We ran hybrid DFT (HSE06) on tetragonal NaLa₂Cu₃O₆ in No. 123 and found that its calculated E_gap is 2.81 eV.

When tetragonal germanium carbide (GeC) in No. 136 (fixed SiC cell) is calculated with DD-RSH-CAM, the calculated E_gap is 3.14 eV.

When the (0 1 0) surface of monoclinic Sc₆Ge₂PTe₃ in No. 12 (17.7 Å thin film) is calculated with DFT (PBEsol), the calculated E_gap is 0.00 eV.

When orthorhombic SnPbSb₂O₄ICl in No. 38 (SL with (m, n) = (1, 1)) is calculated with hybrid DFT (HSE06), the calculated E_gap is 2.59 eV.

Experimentally, MgGeP2 (sphalerite, F-43m) has a band gap of 2.0 eV. When chalcopyrite magnesium germanium phosphide is calculated with hybrid DFT (HSE06), the calculated E_gap is 2.07 eV.

When orthorhombic FeNi₂Ir in No. 59 is calculated with DFT (r2SCAN), the calculated E_gap is 0.00 eV.

We ran r2SCAN+U on cubic ZnMo₂O₄ in No. 227 and found that its calculated E_gap is 2.44 eV.

We ran DFT (r2SCAN) on tetragonal GeV₄Se₈ in No. 119 and found that its calculated E_gap is 0.00 eV.

In the lab, LuFe2O4 (R-3m) shows an optical gap of 0.5 eV (roughly, the onset of charge transfer from Fe²⁺ to Fe³⁺, at an unstated temperature, from optical transmittance, on a single crystal). We ran rev-vdW-DF2 on rhombohedral LuFe₂O₄ in No. 166 and found that its calculated E_gap is 0.00 eV.

We ran hybrid DFT (HSE06) on tetragonal Cd₄MgS₅ in No. 119 and found that its calculated E_gap is 2.53 eV.

We ran hybrid DFT (HSE06) on BaTb2PdO5 in P4/mbm (remark: 4f levels left out) and found that its calculated E_gap is 3.93 eV.

We ran DFT (r2SCAN) on tetragonal Sc₂MnCuC in No. 123 and found that its calculated E_gap is 0.00 eV.